Task: estimate the HSE result for K$_2$Sr$_3$Br$_8$ (No. 12).
Answer: theoretical E$_{gap}$ 5.73 eV

Task: estimate the GGA-PBEsol result for MoPd$_{12}$ (No. 204).
Answer: ρ 11.62 g cm⁻³, nearest-neighbor distance averaged over all atoms 2.627 Å, a 7.322 Å and mean distance d$_{avg}$ of the 12 nearest atoms from the Mo site 2.627 Å

Task: estimate the r²SCAN result for Ba$_2$In$_2$O$_5$ (No. 46).
Answer: maximum longitudinal piezoelectric modulus e 0.41 C/m², maximum longitudinal piezoelectric strain coefficient 5.1 pC/N, largest shear piezoelectric modulus d 10.8 pC/N, unsigned hydrostatic piezo coefficient d$_h$ 0.5 pC/N, highest longitudinal piezoelectric coefficient g 37.6 mV m/N and highest thickness coupling coefficient k_t² 0.8 %

Task: estimate the r²SCAN result for Sb$_2$O$_5$ (No. 15) (at T = 600 K).
Answer: cubic anharmonicity of the forces at classical thermal amplitudes as a percentage of the harmonic term 19, % of heat-carrying phonon scattering from 4ph processes 6 and wave-like tunneling share of κ$_L$ in percent 6

Task: estimate the HSE06+SOC result for conduction-band electrons in SnO (No. 64).
Answer: thermoelectric power (TEP) at 600 K with doping of 1e+18 per cubic centimetre -570 uV/K, thermoelectric power (TEP) at 600 K with doping of 1e+19 per cubic centimetre -372 uV/K, thermoelectric power (TEP) at 600 K with doping of 1e+20 per cubic centimetre -186 uV/K and thermoelectric power (TEP) at 600 K with doping of 1e+21 per cubic centimetre -61 uV/K

Task: estimate the r2SCAN+SOC result for γ-PdCl$_2$ (No. 14) (remark: The undoped crystal's own electrons and holes change the coefficient by 10 μV/K or more up to 10¹⁸ per cm³ at 600 K and up to 10¹⁹ at 900 K, and the second set's often at heavier doping and lower temperature too. Those values, of which some even have their sign reversed, hang on the gap, and on giving electrons and holes the same relaxation time. r2SCAN usually makes a gap too narrow. HSE06 gives these bands a gap of 2.08 eV).
Answer: Seebeck coefficient S of the undoped material at 600 K -334 uV/K and Seebeck coefficient S of the undoped material at 900 K -280 uV/K

Task: estimate the r²SCAN result for CoRhP (No. 129).
Answer: density of states at the Fermi level 0.55 per eV per atom

Task: estimate the r2SCAN+U shifted to the HSE06 gap result for Fe$_2$Ti$_3$Sn(PO$_4$)$_6$ (No. 1).
Answer: refractive index at 589 nm at 35° to the c axis 1.63, index of refraction at 55° to the a-axis for a wavelength of 589 nm 1.76 and refractive index at 589 nm at 57° to the c axis 1.77

Q: What does r2SCAN shifted to the HSE06 gap give for SrCa$_3$(CO$_3$)$_4$ (No. 155)?
A: The refractive index for 589 nm light polarised normal to the c axis is 1.67 and the n (E ∥ c, λ = 589 nm) is 1.51.

Task: estimate the rev-vdW-DF2 result for SiSe2 (P-3m1).
Answer: average volume per atom 21.7 Å^3/atom
Experiment gives SiSe2 (Ibam) a volume of 28.25 Å³/atom (diffraction).

Q: What does r²SCAN give for a (0001) slab of NiCu (No. 166) (top layer Cu, then Ni)?
A: The electron work function is 4.93 eV.

Q: What does HSE give for ZrSnO$_4$ (No. 65)?
A: The lattice contribution to the a-axis thermal conductivity at room temperature (HSE06 + BTE) is 24.84 W m⁻¹ K⁻¹, the lattice thermal conductivity along the b axis at room temperature from the Boltzmann transport equation with HSE06 is 26.22 W m⁻¹ K⁻¹, the lattice thermal conductivity along the c axis at room temperature (BTE, HSE06) is 40.30 W m⁻¹ K⁻¹, the phonon mean free path at which the normalized cumulative κ$_L$ reaches 0.5 (BTE with HSE06, T = 300 K) is 63.8 nm, the average isotopically pure lattice thermal conductivity at room temperature (BTE, HSE06) is 31.34 W m⁻¹ K⁻¹ and the four-phonon scattering fraction for heat-carrying phonons at room temperature (BTE, HSE06) is 3.4 %.

Q: What does r2SCAN+rVV10 give for AgInTeS (No. 9) (at T = 300 K)?
A: The frequency below which phonons contribute 50% of κ$_L$ in 100 nm grains is 26 1/cm and the frequency below which phonons contribute 90% of κ$_L$ in 100 nm grains is 80 1/cm.

Task: estimate the r2SCAN+rVV10 shifted to the HSE06 gap result for C$_8$H$_6$N$_4$O$_8$ (No. 14).
Answer: index of refraction at 48° to the a-axis for a wavelength of 589 nm 1.61, n (E ∥ b, λ = 589 nm) 1.69 and refractive index at 589 nm at 37° to the c axis 1.89

Task: estimate the r2SCAN with HSE06 band edges result for Li$_{i}$ in KPO$_3$ (No. 14) (remark: further charges may be stable).
Answer: unpaired electron count at charge +1 0.00 and unpaired electron count at charge 0 1

Task: estimate the r²SCAN result for Pd$_6$PtSn$_{12}$ (No. 148).
Answer: per-atom electron population of the occupied Pd(4d) states 9.3, centre of gravity of the occupied Pd 4d states with respect to the Fermi energy -3.69 eV, per-atom electron population of the occupied Pt(5d) states 9.0, centre of gravity of the occupied Pt 5d states with respect to the Fermi energy -3.79 eV, per-atom electron population of the occupied Sn(5s) states 1.5 and centre of gravity of the occupied Sn 5s states with respect to the Fermi energy -7.29 eV

Q: What does r²SCAN give for KYCu$_2$O$_4$ (No. 123)?
A: The vibrational Helmholtz energy A$_{vib}$ at 50 K is 53 meV atom⁻¹, the vibrational Helmholtz energy A$_{vib}$ at 100 K is 51 meV atom⁻¹, the vibrational Helmholtz energy A$_{vib}$ at 200 K is 41 meV atom⁻¹, the vibrational Helmholtz energy A$_{vib}$ at 298 K is 21 meV atom⁻¹, the vibrational Helmholtz energy A$_{vib}$ at 600 K is -77 meV atom⁻¹ and the vibrational Helmholtz energy A$_{vib}$ at 1000 K is -264 meV atom⁻¹.

Q: What does LDA (VWN) give for B2 W$_{0.5}$Mo$_{0.5}$?
A: The N(E) within ~0.2 eV of E$_F$ is 0.532 states/eV per atom and the ⟨v$_F$⟩ is 6.346 10⁵ m/s.

Q: What does r2SCAN+SOC give for PbCH5SBr3 (Pm)?
A: The magnitude of the valence-band spin splitting is 3 meV, the valence-band linear Rashba/Dresselhaus spin-splitting coefficient is 0.26 eV Å, the Δ$_{SO}$ (conduction band) is 1.68 eV, the spin splitting of the conduction band is 74 meV and the conduction band spin splitting parameter α$_c$ is 1.2 eV Å.

Task: estimate the WC result for AuCuPS$_4$ (No. 82).
Answer: N(E) within ~0.2 eV of E$_F$ 0.539 states/eV per atom

Q: What does GGA-PBEsol give for Ir$_3$Cu$_7$ (No. 8)?
A: The N(E) within ~0.2 eV of E$_F$ is 0.714 states/eV per atom.

Q: What does r²SCAN give for ordered ZrAs$_{0.5}$P$_{0.5}$ (No. 160)?
A: The L* is 76, the a* value is -1, the CIELAB b* (+ yellow, − blue) is 5 and the chroma (C*$_{ab}$) is 5.

Task: estimate the GGA-PBEsol result for Y$_4$PAsBi$_2$ (No. 10) (lattice parameters set to Sc$_4$PAsBi$_2$ values).
Answer: softest optical mode frequency at q = 0 (negative if unstable) 67.14 1/cm

Q: What does r²SCAN give for Ir$_2$FeSi (No. 123)?
A: The principal component of the electric field gradient at the iron site is 4.21 ×10²¹ V/m², the (V$_{xx}$ − V$_{yy}$)/V$_{zz}$ at the Fe site is 0.00 and the (V$_{xx}$ − V$_{yy}$)/V$_{zz}$ at the Si site is 0.00.

Q: What does r²SCAN give for Cs$_7$Au$_5$H$_2$ (No. 71)?
A: The Drude plasma frequency is 1.69 eV, the √⟨v_F²⟩ is 3.03 ×10⁵ m/s, the ρ·λ is 54.9 ×10⁻¹⁶ Ω m², the minimum plasma frequency is 1.00 eV, the plasma frequency along the direction where it is highest is 2.19 eV and the ρ × λ (best axis) is 34.3 ×10⁻¹⁶ Ω m².

Task: estimate the r2SCAN+rVV10 result for Cd$_2$ZnSe$_3$ (No. 9).
Answer: ρ 5.56 g cm⁻³, ΔE vs. competing phases 5 meV atom⁻¹ and E$_{coh}$ per atom 2.83 eV atom⁻¹

Q: What does r2SCAN+rVV10 give for YPuNBr$_3$ (No. 12)?
A: The per-atom electron population of the occupied N(2p) states is 4.0, the normalized first moment of the occupied N 2p projected density of states about the VBM is -2.82 eV, the per-atom electron population of the occupied Br(4p) states is 5.3 and the normalized first moment of the occupied Br 4p projected density of states about the VBM is -4.00 eV.

Task: estimate the r2SCAN+rVV10 result for FrInTe (No. 63).
Answer: L* 56, a* value -3, CIELAB b* (+ yellow, − blue) -8 and chroma (C*$_{ab}$) 9

Task: estimate the r2SCAN+U result for La2MnTiO6 (P21/c) (at 300 K).
Answer: phonon thermal conductivity in the a direction inside one 100 nm grain 2.5 W m⁻¹ K⁻¹, κ$_L$ along b in a single 100 nm grain 2.1 W m⁻¹ K⁻¹ and intragranular κ$_{lat}$ along the c axis (grain size 100 nm) 2.6 W m⁻¹ K⁻¹

Q: What does r2SCAN+rVV10 with HSE06 band edges give for Te$_{Cd}$ in ordered CdTe$_{0.75}$Se$_{0.25}$ (No. 215)?
A: The unpaired electron count at charge +2 is 0.00, the unpaired electron count at charge +1 is 1 and the unpaired electron count at charge 0 is 0.00.

Task: estimate the r²SCAN result for Hf$_2$CoAl$_8$ (No. 123).
Answer: ρ × λ (worst axis) 51.1 ×10⁻¹⁶ Ω m²

Task: estimate the r²SCAN result for MgRuSi (No. 62).
Answer: average Bader charge of Mg 1.61 e, average Bader charge of Ru -1.61 e and average Bader charge of Si 0.00 e